According to r2SCAN+rVV10, CsTlZnBr₄ (P2₁/m, monoclinic) has an electric field gradient Vzz at Zn of 0.92 ×10²¹ V/m², an asymmetry parameter η of the Zn EFG tensor of 0.34, a modulus of the zinc nuclear quadrupole coupling e²Qq/h of 2.71 MHz and a highest ν_NQR(Zn) of 0.796 MHz.
At the DFT (r2SCAN) level, DyNi₂B₂C (I4/mmm, tetragonal) shows an electric field gradient Vzz at Ni of 2.65 ×10²¹ V/m², an asymmetry parameter η of the Ni EFG tensor of 0.00, a modulus of the nickel nuclear quadrupole coupling e²Qq/h of 10.4 MHz, a highest ν_NQR(Ni) of 5.20 MHz, an electric field gradient Vzz at B of -1.24 ×10²¹ V/m² and an asymmetry parameter η of the B EFG tensor of 0.00.
According to DFT (r2SCAN), K2CrO4 (Pnma) has an electric field gradient Vzz at Cr of -0.71 ×10²¹ V/m², an asymmetry parameter η of the Cr EFG tensor of 0.53, a modulus of the chromium nuclear quadrupole coupling e²Qq/h of 2.56 MHz and a highest ν_NQR(Cr) of 1.34 MHz. Experimentally, it has a field gradient asymmetry of 0.43 (for Cr, at 295 K, by nuclear magnetic resonance) and a quadrupole coupling of 1.76 MHz (for Cr, for ⁵³Cr, at 295 K, by nuclear magnetic resonance).
According to r2SCAN+rVV10, Cs₂HgZn₂Se₄ (C2/m, monoclinic) has an electric field gradient Vzz at Cs of 5.92 ×10²¹ V/m², an asymmetry parameter η of the Cs EFG tensor of 1, a modulus of the cesium nuclear quadrupole coupling e²Qq/h of 0.491 MHz, a highest ν_NQR(Cs) of 0.094 MHz, an electric field gradient Vzz at Zn of 2.45 ×10²¹ V/m² and an asymmetry parameter η of the Zn EFG tensor of 0.95.
At the DFT (r2SCAN) level, double perovskite Ca₂ScTaO₆ shows an electric field gradient Vzz at Ca of -2.33 ×10²¹ V/m², an asymmetry parameter η of the Ca EFG tensor of 0.20, a modulus of the calcium nuclear quadrupole coupling e²Qq/h of 2.30 MHz, a highest ν_NQR(Ca) of 0.491 MHz, an electric field gradient Vzz at Sc of 0.63 ×10²¹ V/m² and an asymmetry parameter η of the Sc EFG tensor of 0.90.
According to DFT (r2SCAN), Zr₃NbRu₂ (P4/mmm, tetragonal) has an electric field gradient Vzz at Nb of 4.70 ×10²¹ V/m², an asymmetry parameter η of the Nb EFG tensor of 0.00, a modulus of the niobium nuclear quadrupole coupling e²Qq/h of 36.3 MHz, a highest ν_NQR(Nb) of 6.06 MHz, an electric field gradient Vzz at Ru of -1.40 ×10²¹ V/m² and an asymmetry parameter η of the Ru EFG tensor of 0.00.
At the DFT (r2SCAN) level, CaAg (Cmcm, orthorhombic) shows an electric field gradient Vzz at Ca of 0.37 ×10²¹ V/m², an asymmetry parameter η of the Ca EFG tensor of 0.92, a modulus of the calcium nuclear quadrupole coupling e²Qq/h of 0.364 MHz, a highest ν_NQR(Ca) of 0.071 MHz, an electric field gradient Vzz at Ag of 4.80 ×10²¹ V/m² and an asymmetry parameter η of the Ag EFG tensor of 0.79.
According to DFT (r2SCAN), Fr₂GaF₅ (P4/mmm, tetragonal) has an electric field gradient Vzz at Fr of 23.6 ×10²¹ V/m², an asymmetry parameter η of the Fr EFG tensor of 0.87, an electric field gradient Vzz at Ga of 9.63 ×10²¹ V/m², an asymmetry parameter η of the Ga EFG tensor of 0.00, a modulus of the gallium nuclear quadrupole coupling e²Qq/h of 39.8 MHz and a highest ν_NQR(Ga) of 19.9 MHz.